First-principles data

At the DFT (r2SCAN) level, intermetallic Ti2CrPt (P4/mmm, No. 123) shows a modulus of rigidity (G) of 73.8 GPa, a Young's modulus of elasticity of 194 GPa, a ν of 0.31, a mass density of 9.68 g/cc, a bulk modulus under hydrostatic loading of 170 GPa and a universal anisotropy index A^U of 0.10.

According to DFT (r2SCAN), intermetallic Mg14InBi (P-6m2, No. 187) (remark: metallic, and in good metals electrons carry most of the heat) has a B/G of 2.36, a longitudinal sound velocity vL of 4.66 km s⁻¹, a S-wave velocity VS of 2.43 km s⁻¹, a Debye-averaged speed of sound of 2.72 km s⁻¹, a Debye temperature θD of 285 K and a κph,min of 0.66 W m⁻¹ K⁻¹.

At the r2SCAN+U level, Rb2NaFeF6 (Fm-3m) (at 300 K) shows a phonon thermal conductivity of 1.8 W m⁻¹ K⁻¹, a lattice thermal conductivity without isotope scattering of 1.8 W m⁻¹ K⁻¹, a κL at 100 nm grain size of 1.5 W m⁻¹ K⁻¹, a lattice component of thermal diffusivity of 0.75 mm²/s, a ρc_v of 2.45 MJ/(m³ K) and a heat-capacity-weighted mean anharmonic linewidth relative to frequency (%) of 5.3.

At the hybrid DFT (HSE06) level, the (30-1) surface of Ag2B2SeS3 (C2) (ending in S over Ag2B2SeS, from the bulk band edges) shows a surface electron affinity χ of 3.30 eV.

According to DFT (r2SCAN), intermetallic PtZnIn4 (P4/mmm, No. 123) has a mean atomic volume of 22.3 Å³ per atom.

According to DFT (r2SCAN), a statistically disordered mixed crystal of Mo0.233Mn0.767B (Cmcm, No. 63) has a mean absolute spin magnetic moment within Mn atomic spheres of 2.46 μB, a mean absolute spin magnetic moment within Mo atomic spheres of 0.05 μB and a mean absolute spin magnetic moment within B atomic spheres of 0.08 μB.

According to DFT (r2SCAN), CuY2P2O (C2/m, No. 12) (temp. 600 K) has a κL along a of 1.6 W m⁻¹ K⁻¹, a κph ∥ b of 2.1 W m⁻¹ K⁻¹ and a lattice thermal conductivity along [001] of 1.5 W m⁻¹ K⁻¹.

At the r2SCAN+rVV10 level, BaIn2Br6 (R3) shows an electron effective mass m* of 0.63 m_e.

At the DFT (r2SCAN) level, intermetallic La2Rh4Ga3 (Cmce, No. 64) shows an interband part of Im ε(ω) at a photon energy of 0.5 eV of 56, an interband part of Im ε(ω) at a photon energy of 0.75 eV of 39, an interband part of Im ε(ω) at a photon energy of 1 eV of 41, an interband part of Im ε(ω) at a photon energy of 1.25 eV of 31, an interband part of Im ε(ω) at a photon energy of 1.5 eV of 26 and an interband part of Im ε(ω) at a photon energy of 2 eV of 21.

At the DFT (r2SCAN) level, titanium niobium germanide (Ti2NbGe6) (C222, No. 21) shows an absolute value of eQV_zz/h at the niobium nucleus of 9.83 MHz and a max. NQR freq. (Nb) of 1.64 MHz.

According to r2SCAN+rVV10, Ge3Te2Se (P3m1) (at 300 K) has a κL along a of 2.4 W m⁻¹ K⁻¹, a κph ∥ b of 2.4 W m⁻¹ K⁻¹ and a lattice thermal conductivity along [001] of 1.2 W m⁻¹ K⁻¹.

According to HISS, intermetallic Co3CuAl4 (P3m1, No. 156) (cell parameters taken from Co3CuIn4) (remark: doubtful: a control may not isolate what it is meant to, or may not be quite as described) has a magnetization M of 0.79 μB per atom.

At the r2SCAN+DMFT at 600 K, paramagnetic level, magnesium vanadium oxide (MgVO3) (Cmcm, No. 63) (double counting: following, kelvin: 600) shows a band gap of the paramagnetic state from DMFT of 1.75 eV, a DMFT long-time local moment along one axis in the paramagnetic state, maximum over sites of 1.01 μB and a largest DMFT instantaneous on-site magnetic moment (z component) of 1.57 μB.

According to DFT (r2SCAN), calcium gallium nitride (CaGaN) (P4/nmm, No. 129) has an average net Bader charge per Ca atom of 1.46 e, an average net Bader charge per Ga atom of 0.31 e and an average net Bader charge per N atom of -1.77 e.

When TiSi2 (C49, Cmcm) is measured, the Young's modulus is 142 GPa (film, wafer curvature). When TiSi2 (Fddd) is measured, the shear modulus is 116.9 GPa (single crystal, Hill average of Nakamura's measured elastic constants). According to DFT (LDA), C49 titanium disilicide has a modulus of rigidity (G) of 122 GPa and a Young's modulus of elasticity of 286 GPa.

At the r2SCAN+rVV10 level, rubidium cobalt chromium selenide (Rb2CoCrSe4) (Fddd, No. 70) shows an E_above_hull of 43 meV atom⁻¹, a crystal binding energy relative to isolated atoms of 3.54 eV/atom and a mass density of 4.35 g/cc.

According to DFT (r2SCAN), intermetallic Dy3Ni7Be2 (R-3m, No. 166) has a line resistivity at 8 nm linewidth and 300 K (square cross-section, r2SCAN with any spin-orbit coupling correction) of 25.1 μΩ·cm, a Drude momentum relaxation time of electrons at 300 K in r2SCAN, with any spin-orbit coupling correction included of 21.7 fs, a r2SCAN Ziman electron-phonon resistivity at 77 K, SOC-corrected where applicable of 3.53 μΩ·cm, a plasma energy ħω_p calculated with r2SCAN, including any SOC shift of 3.04 eV, a (1/ρ)(dρ/dT) of the phonon-limited resistivity at 300 K in r2SCAN with any SOC correction of 0.380 % per K and a ratio of the largest to the smallest principal resistivity of 2.50.

According to DFT (r2SCAN), silver vanadium oxide (Ag2V2O7) (Fdd2, No. 43) has an effective mass of holes in the b direction of 6.6 m_e, a hole effective mass along c of 6.9 m_e and a hole effective mass along a of 23 m_e.

According to r2SCAN+rVV10, titanium niobium telluride (TiNbTe4) (P2/m, No. 10) has a single-crystal elastic constant C46 of 0.0 GPa.

At the DFT (r2SCAN) level, Bi2TmO4Br (P4/mmm, No. 123) (remark: 4f levels left out) shows a calculated smallest direct gap of 2.26 eV, a calculated Eg (with SOC) of 1.70 eV and a calculated smallest same-k valence-to-conduction gap with SOC of 2.09 eV.

According to DFT (r2SCAN), TiMoP2 (Imm2) has an intensity reflection coefficient at 450 nm of 48 %, an intensity reflection coefficient at 550 nm of 54 %, an intensity reflection coefficient at 633 nm of 54 % and an intensity reflection coefficient at 650 nm of 54 %.

At the PBEsol+DMFT level, orthorhombic copper germanate (remark: not the ground state) shows a largest lasting magnetic moment of any d shell in the paramagnetic regime of 0.861 μB and a largest instantaneous d-electron local moment of 0.940 μB.

At the r2SCAN+rVV10 level, PNTe (P1, No. 1) shows a mass density of 4.84 g/cc, an energy above the convex hull of competing phases of 99 meV atom⁻¹, a crystal binding energy relative to isolated atoms of 3.76 eV/atom and a total density of states (TDOS) at EF of 0.18 per eV per atom.

At the MACE-MPA-0 (machine-learned potential) level, InSbNAs (R3m, No. 160) (remark: without LO-TO splitting) shows a maximum zone-center phonon frequency (no LO-TO splitting) of 444 1/cm.